Computed values

Experiment gives Sr2MoO4 (I4/mmm) a Sommerfeld coefficient of 11.97 mJ/(mol K²) (below 10 K, by heat-pulse calorimetry, on a polycrystal). According to PBEsol+DMFT, layered perovskite Sr<sub>2</sub>MoO<sub>4</sub> ([001] axis strained by +2%, remaining dimensions unchanged) has an electronic specific heat coefficient of 11.025 mJ/(mol K²).
At the PBEsol+DMFT level, SrRu2Sn2 [I4/mmm] shows an electronic specific heat coefficient of 5.230 mJ/(mol K²).
According to PBEsol+DMFT, CaMn2P2 [P21/m] has an electronic specific heat coefficient of 43.825 mJ/(mol K²).
According to PBEsol+DMFT, cubic VRuIrGa [F-43m] has an electronic specific heat coefficient of 19.824 mJ/(mol K²).
According to PBEsol+DMFT, the (010) surface of Ti6VRh5 [Cmmm] (6.4 Å film) has an electronic specific heat coefficient of 43.28 mJ/(mol K²).
According to PBEsol+DMFT, rhombohedral VSn [R-3m] has an electronic specific heat coefficient of 18.376 mJ/(mol K²).
According to PBEsol+DMFT, CuCo5 [Cmmm] (+2.25% biaxial strain in the (100) plane) has an electronic specific heat coefficient of 173.70 mJ/(mol K²).
According to PBEsol+DMFT, cubic IrRhIn<sub>2</sub> [Fm-3m] has an electronic specific heat coefficient of 5.888 mJ/(mol K²).
At the PBEsol+DMFT level, hexagonal Ti<sub>2</sub>Cu<sub>3</sub>Al [P6<sub>3</sub>/mmc] shows an electronic specific heat coefficient of 44.562 mJ/(mol K²).
At the PBEsol+DMFT level, monoclinic Cu<sub>2</sub>VTeS<sub>3</sub> [Cm] (ε<sub>biax</sub> = +1.5% in the (001) plane) shows an electronic specific heat coefficient of 11.095 mJ/(mol K²).
At the PBEsol+DMFT level, the (10-10) surface of NbIrIn [P-62m] (6.7 Å film) shows an electronic specific heat coefficient of 8.109 mJ/(mol K²).
At the PBEsol+DMFT level, trigonal ZrMoSnS<sub>6</sub> [P3m1] shows an electronic specific heat coefficient of 9.432 mJ/(mol K²).
According to PBEsol+DMFT, trigonal TiPt<sub>2</sub>Se<sub>3</sub>Te<sub>3</sub> [P3m1] has an electronic specific heat coefficient of 9.621 mJ/(mol K²).
At the PBEsol+DMFT level, orthorhombic Co<sub>3</sub>NiAl<sub>6</sub> [Amm2] shows an electronic specific heat coefficient of 24.38 mJ/(mol K²).
At the PBEsol+DMFT level, tetragonal Rh<sub>2</sub>Au<sub>3</sub> [I4/mmm] shows an electronic specific heat coefficient of 28.330 mJ/(mol K²).
At the PBEsol+DMFT level, rhombohedral Au<sub>2</sub>NiSn [R3m] (applied [1-100]–[0001] shear of +3.6%) shows an electronic specific heat coefficient of 7.080 mJ/(mol K²).
Measurements on unstrained NbCo2 (MgCu2 type, Fd-3m) find a Sommerfeld coefficient of 18.9 mJ/(mol K²). According to PBEsol+DMFT, NbCo2 [P63/mmc] (+1.6% biaxial strain in the (0001) plane) has an electronic specific heat coefficient of 18.291 mJ/(mol K²).
At the PBEsol+DMFT level, Ni9ZnBi2 [P4/mmm] shows an electronic specific heat coefficient of 39.30 mJ/(mol K²).
At the PBEsol+DMFT level, monoclinic FeCoPd<sub>4</sub>Si<sub>10</sub> [C2/m] shows an electronic specific heat coefficient of 23.60 mJ/(mol K²).
According to PBEsol+DMFT, the (0001) surface plane of rhombohedral Y<sub>4</sub>Ru<sub>2</sub>Ag [R-3m] (7.7 Å thick film) has an electronic specific heat coefficient of 9.737 mJ/(mol K²).
At the PBEsol+DMFT level, orthorhombic ordered Zr<sub>0.75</sub>Ti<sub>0.25</sub>FeH [Fmm2] shows an electronic specific heat coefficient of 13.509 mJ/(mol K²).
According to PBEsol+DMFT, the (11-20) surface plane of rhombohedral NiAl<sub>6</sub> [R-3] (11.0 Å thick film) has an electronic specific heat coefficient of 6.804 mJ/(mol K²).
At the PBEsol+DMFT level, RhB [I4/mmm] shows an electronic specific heat coefficient of 0.800 mJ/(mol K²).
According to PBEsol+DMFT, tetragonal TiCuAl<sub>2</sub> [P4/mmm] (at the lattice parameters of ScCuAl<sub>2</sub>) has an electronic specific heat coefficient of 6.052 mJ/(mol K²).
At the PBEsol+DMFT level, orthorhombic RuSnPb [Ima2] shows an electronic specific heat coefficient of 6.189 mJ/(mol K²).
At the PBEsol+DMFT level, the (110) surface plane of tetragonal CoNi<sub>4</sub> [I4/m] (7.8 Å thick film) shows an electronic specific heat coefficient of 130.75 mJ/(mol K²).
At the PBEsol+DMFT level, V4IrNi3 [R-3m] (at 4.5 GPa) shows an electronic specific heat coefficient of 46.712 mJ/(mol K²).
At the PBEsol+DMFT level, cubic La<sub>3</sub>RuSb [Pm-3m] shows an electronic specific heat coefficient of 10.585 mJ/(mol K²).
At the PBEsol+DMFT level, tetragonal CaNi<sub>2</sub>Sb<sub>2</sub> [I4/mmm] (at the lattice parameters of SrNi<sub>2</sub>Sb<sub>2</sub>) shows an electronic specific heat coefficient of 6.490 mJ/(mol K²).
According to PBEsol+DMFT, the (11-20) surface of CoNi3Cu3 [R3m] (3.7 Å film) has an electronic specific heat coefficient of 170.59 mJ/(mol K²).
According to PBEsol+DMFT, orthorhombic Sr<sub>2</sub>Rh<sub>2</sub>Ru [Immm] has an electronic specific heat coefficient of 37.905 mJ/(mol K²).
Measurements on Pd (Fm-3m) find a Sommerfeld coefficient of 9.45 mJ/(mol K²). At the PBEsol+DMFT level, fcc palladium (Pd) shows an electronic specific heat coefficient of 6.850 mJ/(mol K²).